According to r²SCAN, GaZnZr (P6_3/mmc, #194) has a formation enthalpy of -0.6 eV/atom.
According to PBEsol, C2Gd2Ir3Rh3 (R-3m, #166) (1 + 1 superlattice) has a formation enthalpy of -0.4 eV/atom.
At the HSE06 level, CNb2Si (Imm2, #44) shows a formation enthalpy of -0.3 eV/atom.
According to r²SCAN, YMg6Ag4 (P-6m2) has a formation enthalpy of -0.2 eV/atom.
Experiment gives BaN6 (P21/m) a formation enthalpy of -22 kJ/mol. At the rev-vdW-DF2 level, BaN6 (barium azide) (P2_1/m, #11) (remark: doubtful: it includes the strain energy of another functional's geometry) shows a formation enthalpy of -0.2 eV/atom.
According to PBEsol, Ta2MoC2Si (I4mm) has a formation enthalpy of -0.2 eV/atom.
According to r²SCAN, LaTa2NbN6 (C2/m) has a formation enthalpy of -1.2 eV/atom.
At the MACE-MPA-0 (machine-learned potential) level, HgPb2Se4Sn (P2/m, #10) shows a formation enthalpy of -0.4 eV/atom.
At the PET-OMat-S (machine-learned potential) level, CuNi5Al2 (I4/mmm) shows a formation enthalpy of -0.4 eV/atom.
As measured, RuO2 (P42/mnm) has a formation enthalpy of -305 kJ/mol. At the PBEsol level, rutile ruthenium dioxide shows a formation enthalpy of -1.1 eV/atom.
At the HSE06 level, Al4Cu3PdZr4 (P2/m, #10) shows a formation enthalpy of -0.5 eV/atom.
Experiment gives BiCu3S3 (P212121) a formation enthalpy of -210 kJ/mol, or -0.311 eV per atom (at 298 K, by electromotive force measurements). According to MS2, BiCu3S3 (P2_12_12_1, #19) (remark: it relaxed far from the starting structure) has a formation enthalpy of -0.1 eV/atom.
At the r2SCAN+rVV10 level, Cl6EuNaRb2 (Fm-3m, #225) shows a formation enthalpy of -2.3 eV/atom.
According to r²SCAN, Al4P3As (Pmm2) has a formation enthalpy of -0.7 eV/atom.
According to r2SCAN+rVV10, ScTe5 (Cmcm) has a formation enthalpy of -0.5 eV/atom.
According to TM, Ag3NbSe2Te2 (Fmm2, #42) (remark: doubtful: it includes the strain energy of another functional's geometry) has a formation enthalpy of -0.1 eV/atom.
At the HSE06 level, BaGe5 (P6/mmm, #191) shows a formation enthalpy of -0.1 eV/atom.
According to r2SCAN+U, K2Li3FeO4 (P21/c) has a formation enthalpy of -1.9 eV/atom.
At the r2SCAN+rVV10 level, BaP2SrZn (Cmc2_1, #36) shows a formation enthalpy of -1.1 eV/atom.
At the r²SCAN level, F7La5O4 (C2, #5) shows a formation enthalpy of -4.2 eV/atom.
According to r²SCAN, HfNTa2 (P4/nmm, #129) has a formation enthalpy of -0.9 eV/atom.
At the r²SCAN level, BiIn6Zn (C2/m, #12) shows a formation enthalpy of 0.1 eV/atom.
At the r²SCAN level, a random alloy of Fe0.25Mo0.75 (Im-3m, #229) shows a formation enthalpy of 0.1 eV/atom.
At the AM05 level, Ba2Pt2Zn (R-3m, #166) (remark: doubtful: it includes the strain energy of another functional's geometry) shows a formation enthalpy of -0.5 eV/atom.